{"compound": "SrAgScTe3", "space_group": "Pnma", "method": "hybrid DFT (HSE06)", "computed band gap [eV]": 1.14}
{"compound": "Tl3NdSm2S6", "space_group": "C2/m", "method": "hybrid DFT (HSE06)", "remark": "4f levels left out", "computed band gap [eV]": 2.18}
{"compound": "ordered InP0.4As0.6", "space_group": "Cm", "method": "hybrid DFT (HSE06)", "computed band gap [eV]": 0.76, "lab value": "InP0.4As0.6 (alloy, F-43m): band gap = 0.79 eV (film, 77 K, photoluminescence)"}
{"compound": "BaPb5S6", "space_group": "C2/m", "method": "r2SCAN+rVV10", "computed band gap [eV]": 1.29}
{"compound": "RhHf7Zr8O32", "space_group": "P1", "method": "DFT (r2SCAN)", "computed band gap [eV]": 0.80}
{"compound": "ordered Mg0.5Zn0.5O", "space_group": "P-4m2", "system": "under 10 GPa pressure", "method": "hybrid DFT (HSE06)", "computed band gap [eV]": 3.93, "lab value": "Mg0.5Zn0.5O (alloy, P63mc): band gap = 4.5 eV (film)"}
{"compound": "Ba2TlSbO6", "space_group": "Fm-3m", "system": "(001) biaxial strain, ε = -1.5%", "method": "DFT (r2SCAN)", "computed band gap [eV]": 0.41}
{"compound": "Ba2V0.5Fe0.5O4", "space_group": "P21/c", "system": "chemically disordered alloy", "method": "hybrid DFT (HSE06)", "computed band gap [eV]": 3.38}